{"formula": "Zn2SiO4", "sg": "Pbam", "xc": "r2SCAN meta-GGA", "theoretical bandgap energy [eV]": 3.08, "observed": "Zn2SiO4 (willemite, R-3): band gap = 5.4 eV"}
{"formula": "intermetallic NiCu2Zn", "sg": "No. 123", "case": "+1.6% biaxial strain in the (001) plane", "xc": "r2SCAN meta-GGA", "theoretical bandgap energy [eV]": 0.00}
{"formula": "SrGa2N2", "sg": "R-3m", "xc": "HSE06 hybrid DFT", "theoretical bandgap energy [eV]": 1.79}
{"formula": "3R-silver iron oxide", "xc": "r2SCAN+U", "theoretical bandgap energy [eV]": 1.51, "observed": "optical gap = 1.82 eV (3-layer polytype, powder, diffuse reflectance)"}
{"formula": "hexagonal zinc monoselenide", "xc": "HSE03", "theoretical bandgap energy [eV]": 2.27, "observed": "band gap = 2.83 eV (wurtzite)"}
{"formula": "intermetallic Pa3Ru6Ga5", "sg": "No. 71", "xc": "r2SCAN meta-GGA", "theoretical bandgap energy [eV]": 0.00}
{"formula": "thorium nickel hydride (ThNi2H2)", "sg": "No. 191", "xc": "r2SCAN meta-GGA", "theoretical bandgap energy [eV]": 0.00}
{"formula": "Be2Fe(PO4)2", "sg": "P-4", "xc": "r2SCAN+U", "theoretical bandgap energy [eV]": 3.20}
{"formula": "SrMgSi", "sg": "Pnma", "xc": "DD-RSH-CAM with spin-orbit coupling", "theoretical bandgap energy [eV]": 0.26}
{"formula": "Y2Te3", "sg": "Fddd", "xc": "HSE06 hybrid DFT", "theoretical bandgap energy [eV]": 1.29}
{"formula": "GeSiC2", "sg": "No. 115", "xc": "B3LYP", "theoretical bandgap energy [eV]": 3.17}
{"formula": "thallium mercury chloride (TlHgCl3)", "sg": "No. 62", "xc": "HSE06 hybrid DFT", "theoretical bandgap energy [eV]": 3.45, "observed": "band gap = 2.74 eV (single crystal, 292 K, optical absorption edge)"}